First-principles data

At the DFT (r2SCAN) level, Mg$_{3}$In$_{12}$Sn (P4/mmm) shows a shear modulus of 6.5 GPa, an E of 18.6 GPa, a Poisson's ratio of 0.43, a crystallographic density D$_{x}$ of 6.54 g/cc, a B of 44.8 GPa and a Ranganathan–Ostoja-Starzewski anisotropy index of 0.55. According to r2SCAN+U, CoSb$_{2}$O$_{6}$ (P$\bar{3}$1m) has a shear modulus of 65.7 GPa, an E of 171 GPa, a Poisson's ratio of 0.30, a crystallographic density D$_{x}$ of 6.32 g/cc, a B of 132 GPa and a Ranganathan–Ostoja-Starzewski anisotropy index of 0.71. According to DFT (r2SCAN), Y$_{2}$GaS (Cmcm) has a shear modulus of 54.4 GPa, an E of 134 GPa, a Poisson's ratio of 0.23, a crystallographic density D$_{x}$ of 5.16 g/cc, a B of 83.7 GPa and a Ranganathan–Ostoja-Starzewski anisotropy index of 0.61. According to DFT (r2SCAN), Sr$_{2}$Zn$_{3}$O$_{5}$ (Immm) has a shear modulus of 58.0 GPa, an E of 150 GPa, a Poisson's ratio of 0.30, a crystallographic density D$_{x}$ of 5.80 g/cc, a B of 119 GPa and a Ranganathan–Ostoja-Starzewski anisotropy index of 0.81. According to DFT (r2SCAN), Ba$_{3}$Mg (P4/mmm) has a shear modulus of 7.3 GPa, an E of 17.9 GPa, a Poisson's ratio of 0.22, a crystallographic density D$_{x}$ of 3.27 g/cc, a B of 10.7 GPa and a Ranganathan–Ostoja-Starzewski anisotropy index of 0.18. According to DFT (r2SCAN), TbAuIn (P$\bar{6}$2m) has a shear modulus of 40.6 GPa, an E of 106 GPa, a Poisson's ratio of 0.31, a crystallographic density D$_{x}$ of 11.4 g/cc, a B of 93.0 GPa and a Ranganathan–Ostoja-Starzewski anisotropy index of 2.1. At the r2SCAN+rVV10 level, V$_{2}$O$_{5}$·3H$_{2}$O (P1) shows a shear modulus of 20 GPa and an E of 52 GPa. At the DFT (r2SCAN) level, MgCu$_{2}$Si$_{2}$ (I4/mmm) shows a shear modulus of 30.2 GPa, an E of 83.1 GPa, a Poisson's ratio of 0.37, a crystallographic density D$_{x}$ of 4.63 g/cc, a B of 108 GPa and a Ranganathan–Ostoja-Starzewski anisotropy index of 0.42. In experiments on K2LaCl5 (Pnma), the density is 2.89 g/cm³ (Y2HfS5 type). According to r2SCAN+rVV10, K$_{2}$LaCl$_{5}$ (Pnma) has a shear modulus of 13.1 GPa, an E of 33.0 GPa, a Poisson's ratio of 0.26, a crystallographic density D$_{x}$ of 2.99 g/cc, a B of 22.1 GPa and a Ranganathan–Ostoja-Starzewski anisotropy index of 0.41. According to r2SCAN+rVV10, Ag$_{2}$In$_{2}$GeSe$_{6}$ (Cc) has a shear modulus of 16.4 GPa, an E of 42.6 GPa, a Poisson's ratio of 0.30, a crystallographic density D$_{x}$ of 5.75 g/cc, a B of 34.6 GPa and a Ranganathan–Ostoja-Starzewski anisotropy index of 0.33. At the r2SCAN+rVV10 level, ZnGeSe$_{2}$ (P3m1) shows a shear modulus of 26.6 GPa, an E of 68.1 GPa, a Poisson's ratio of 0.28, a crystallographic density D$_{x}$ of 5.31 g/cc, a B of 51.1 GPa and a Ranganathan–Ostoja-Starzewski anisotropy index of 0.88. According to DFT (r2SCAN), Na2BaSi4 (Ima2) has a shear modulus of 16.4 GPa, an E of 41.2 GPa, a Poisson's ratio of 0.26, a crystallographic density D$_{x}$ of 2.67 g/cc, a B of 28.5 GPa and a Ranganathan–Ostoja-Starzewski anisotropy index of 0.16. According to DFT (r2SCAN), LiBaBS3 (P21/c) has a shear modulus of 18.7 GPa, an E of 48.1 GPa, a Poisson's ratio of 0.29, a crystallographic density D$_{x}$ of 3.21 g/cc, a B of 36.9 GPa and a Ranganathan–Ostoja-Starzewski anisotropy index of 0.58. At the DFT (r2SCAN) level, L11 PdPt shows a shear modulus of 59.4 GPa, an E of 164 GPa, a Poisson's ratio of 0.38, a crystallographic density D$_{x}$ of 16.6 g/cc, a B of 230 GPa and a Ranganathan–Ostoja-Starzewski anisotropy index of 0.92. When BiVO3 (Pm-3m) is measured, the bulk modulus is 165 GPa (synchrotron powder XRD on decompression in a diamond anvil cell). At the r2SCAN+U level, BiVO3 (P21/c) shows a shear modulus of 71.9 GPa, an E of 190 GPa, a Poisson's ratio of 0.32, a crystallographic density D$_{x}$ of 8.51 g/cc, a B of 179 GPa and a Ranganathan–Ostoja-Starzewski anisotropy index of 0.16. At the DFT (r2SCAN) level, Fe$_{4}$AlGe (C2/m) shows a shear modulus of 71 GPa and an E of 184 GPa.